When InGaAlN₃ [P3m1] (under biaxial strain of -0.8% in the (0001) plane) is calculated with PBEsol, the strain along the (0001) plane normal is 0.394 %.
When LuAlWO₆ [P312] is calculated with r²SCAN+rVV10, the mean atomic volume is 11.3 Å3/atom.
We ran rev-vdW-DF2 on Sc₂BBr₂ [R-3m] and found that its sliding barrier ΔE_slide is 0.94 meV Å⁻² and its sliding energy barrier (higher value if there are two interlayer gaps) is 0.94 meV Å⁻².
We ran PET-OMat-S+D3(BJ) (machine-learned potential) on a two-dimensional (2D) nanosheet of ordered Bi₂Se₀.₅Te₂.₅ [P2/m] (2L) and found that its energy of cleavage is 0.42 J/m2.
When ordered Ta₀.₅Nb₀.₅Ru [P4/mmm] is calculated with PBEsol, the bulk modulus B is 254 GPa.
We ran PBEsol+U+V (U and V by linear response) on La₂CuRhO₆ [R-3] (element: Cu) and found that its maximum local magnetic moment (PBEsol+U+V) is 0.78 Bohr magnetons.
When KScTe2 [R-3m] is calculated with LDA, the me* is 0.53 m₀.
When Mn₃CdN [Pm-3m] is calculated with r²SCAN, the ΔHf is -0.30 eV atom⁻¹.
When defect chalcopyrite Hg₂SnSe₄ [I-4] is calculated with HSE06, the theoretical smallest direct gap is 1.09 eV, the density is 6.78 g/cm3 and the formation energy ΔEcp relative to the most competing phases is -3 meV per atom. In the lab, it shows a density of 7.03 g/cm³ (thiogallate (defect chalcopyrite), directly measured density).
When ordered Mg₀.₅Cd₀.₅Te [P-4m2] is calculated with PET-OMAD-S (machine-learned potential), the mean atomic volume is 33.8 Å3/atom.
We ran PBEsol on Lu4ReTe2 [I4/mcm] and found that its ωp,min over all directions is 0.96 eV, its ħω_p (largest principal component) is 3.77 eV, its rms electron velocity at the Fermi level is 3.62 10⁵ m/s, its ρλ product is 34.7 10⁻¹⁶ Ω m², its ρ × λ (best axis) is 13.3 10⁻¹⁶ Ω m² and its resistivity times electron mean free path along the axis where the product is largest is 177.0 10⁻¹⁶ Ω m².
When ScBr2 [P-3m1] (wavelength: 633, thickness: 10) is calculated with r²SCAN+rVV10, for the best-conducting or the mean polarisation, the lowest plasmon excitation energy (polarization-averaged or polarized along the best-conducting direction) is 2.01 eV.
When YC6Te [P3m1] is calculated with r²SCAN+rVV10, the density is 4.05 g/cm3, the formation energy ΔEcp relative to the most competing phases is 93 meV per atom, the cohesive energy per atom is 6.96 eV atom⁻¹ and the DOS at EF is 0.24 per eV per atom.
We ran r²SCAN on Mg₂ScAlS₅ [P-3m1] and found that its density is 2.57 g/cm3, its formation energy ΔEcp relative to the most competing phases is 38 meV per atom and its cohesive energy per atom is 4.55 eV atom⁻¹.
When a two-dimensional (2D) nanosheet of In₅GaSe₄S₂ [Cm] (2L) is calculated with r²SCAN+D3(BJ), the energy of cleavage is 0.26 J/m2.
We ran r²SCAN, from the Fermi surface on RbHg₂ [Imma] and found that its average plasma frequency is 3.47 eV.
When a (110) film of Sn (about 12 Å thick) is calculated with PBEsol, the cell parameter a is 3.160 Å, the lattice parameter b is 4.403 Å, the mean nearest-neighbour distance is 2.999 Å and the thickness between the outermost atoms is 10.37 Å.
When In₂AlSbAs₂ [I-4m2] is calculated with PET-OMAD-S (machine-learned potential), the lowest zone-center optical phonon frequency (negative if imaginary) is 41.19 1/cm.
We ran r²SCAN on TeO2 [P41212] and found that its optical dielectric constant calculated with r2SCAN is 4.20. In experiments on it, the electronic permittivity is 5.38 (alpha, tetragonal paratellurite, single crystal, along c, 300 K, FT-IR reflectance).
We ran r²SCAN with spin-orbit coupling, by independent particles and with the shift to HSE06's gap on CaAc₂HfS₆ [P2₁/c] (gap: HSE06, wavelength: 589, thickness: 500) and found that its spread of the absorption onset energy E_onset between polarisations (with SOC) is 0.20 eV, its optical absorption coefficient at 589 nm including spin-orbit coupling is 0.00 per μm, its upper limit of solar power conversion efficiency (PCE) for a 500 nm film with SOC included is 2.6 %, its ion-clamped dielectric constant (independent-particle approximation, SOC included) is 5.89 and its Abbe number νd with spin-orbit interaction included is 12.9.
When neutral antisite Cs on the K sublattice (Cs_K) in ordered Cs₀.₅K₀.₅Cl [P2₁/m] (32 atoms per supercell, pure elements as reference) is calculated with LAK (remark: doubtful: it includes the strain energy of another functional's geometry), the E_form is 0.47 eV.
We ran r²SCAN, of the electrons alone on Li₃TlHgTe₃ [Pmm2] and found that its birefringence magnitude is 0.133 and its n is 2.856.
We ran r²SCAN on Ca₂MgAg [Fm-3m] and found that its density is 3.16 g/cm3, its formation energy ΔEcp relative to the most competing phases is 95 meV per atom, its cohesive energy per atom is 2.31 eV atom⁻¹ and its DOS at EF is 0.85 per eV per atom.
We ran GW (G0W0 from PBE) on zinc-blende BN (6 GPa) and found that its theoretical direct band gap is 11.15 eV. Experimentally, BN (hexagonal (h-BN), P63/mmc) has a smallest direct gap of 6.45 eV (film, doped, 300 K, photocurrent excitation spectroscopy).
When Heusler LiNi₂Sn is calculated with SCAN, the ΔHf is -0.26 eV atom⁻¹.
When CsCl-type PdCu is calculated with optB86b-vdW, the density of states within about 0.2 eV of the Fermi energy is 0.669 states/eV per atom, the average electron speed at the Fermi level is 3.775 10⁵ m/s, the Voigt–Reuss–Hill shear modulus is 49.87 GPa, the E_VRH is 136.3 GPa, the C11 is 193.5 GPa and the C12 is 157.7 GPa.
When ordered KLi₂Sb₀.₅As₀.₅ [Pmm2] is calculated with HSE06, the theoretical energy band gap is 1.30 eV.
When ordered Mg₀.₅Zn₀.₅O [R3m] (under biaxial strain of +1.5% in the (0001) plane) is calculated with PBEsol, the Voigt–Reuss–Hill shear modulus is 43.60 GPa, the E_VRH is 116.9 GPa, the C11 is 204.8 GPa, the C12 is 93.53 GPa and the C13 is 75.17 GPa.
When rock-salt NaBr [Fm-3m] (-2% axial strain in the [001] direction) is calculated with r²SCAN+D3(BJ), the E_strain is 1.864 meV per atom and the uniaxial stress σ (positive in tension) is -1.179 GPa.
We ran PBE+D3(BJ) on SnSi₅C₆ [P3m1] and found that its theoretical energy band gap is 0.94 eV.
When Li₁₀Hf₂MoN₈ [P2₁] is calculated with r²SCAN, averaged at 300 K, the average effective mass of holes is 0.75 m₀.
We ran PBE0 on AgNbMoO₆ [P1] and found that its theoretical smallest direct gap is 4.26 eV and its density is 5.37 g/cm3.